{"compound": "U5RuN3", "space_group": "P4/mmm", "method": "r²SCAN", "mass per unit volume [g/cm³]": 14.71, "energy relative to competing phases [meV/atom]": 125, "atomization energy per atom [eV/atom]": 6.31, "D(EF) [per eV per atom]": 1.36}
{"compound": "CsCl-type MgLu", "method": "PBEsol", "incompressibility [GPa]": 47}
{"compound": "elemental lithium", "space_group": "Im-3m, No. 229", "method": "rSCAN", "mean atomic volume [A^3/atom]": 21.1, "measured": "volume = 21.05 Å³/atom (20 K, diffraction)"}
{"compound": "ScY3O6", "space_group": "R-3, No. 148", "system": "nonmagnetic calculation", "method": "PBE", "mass per unit volume [g/cm³]": 4.73, "atomization energy per atom [eV/atom]": 7.12}
{"compound": "O3-ScNaO2", "space_group": "R-3m, No. 166", "system": "pressurized to 4 GPa", "method": "PBEsol", "remark": "doubtful", "min. optical phonon freq. at Γ (imag. as negative) [1/cm]": 193.3, "mean κ_lat (T = 300 K) [W m⁻¹ K⁻¹]": 14.94, "κL (⊥ c, 300 K) [W m⁻¹ K⁻¹]": 18.32, "lattice thermal conductivity κL along c at 300 K [W m⁻¹ K⁻¹]": 8.197, "mean phonon thermal conductivity κph at 300 K, excluding phonon-isotope scattering [W m⁻¹ K⁻¹]": 14.95}
{"compound": "potassium vanadium trioxide", "space_group": "R-3, No. 148", "method": "r2SCAN+U", "net magnetization [Bohr magnetons per atom]": 0.00}
{"compound": "ScLiS2", "space_group": "R-3m, No. 166", "method": "PBEsol, Reuss's bound at 300 K", "PBEsol-calculated K_Reuss at 300 K [GPa]": 53}
{"compound": "Al3ScC2O2", "space_group": "P3m1, No. 156", "method": "HSE06", "calculated smallest direct gap [eV]": 2.36}
{"compound": "PdNiCo2Mn4", "space_group": "P4/mmm, No. 123", "method": "r²SCAN", "maximum atomic magnetic moment μ_max [Bohr magnetons]": 3.55, "spontaneous magnetization [T]": 2.09, "magnitude of the spin polarization at the Fermi level [%]": 43, "E(lowest non-FM order) − E(FM) [meV per magnetic atom]": 40}
{"compound": "Mo3Ti2S10", "space_group": "Cm, No. 8", "method": "r²SCAN", "ΔHf [eV/atom]": -1.05}
{"compound": "GeSi13", "space_group": "Cm, No. 8", "method": "MACE-MPA-0 (machine-learned potential)", "ΘD (elastic) [K]": 528.9}
{"compound": "2H-copper aluminum dioxide", "space_group": "P63/mmc, No. 194", "method": "LDA", "mean atomic volume [A^3/atom]": 9.7, "measured": "volume = 9.99 Å³/atom (diffraction)"}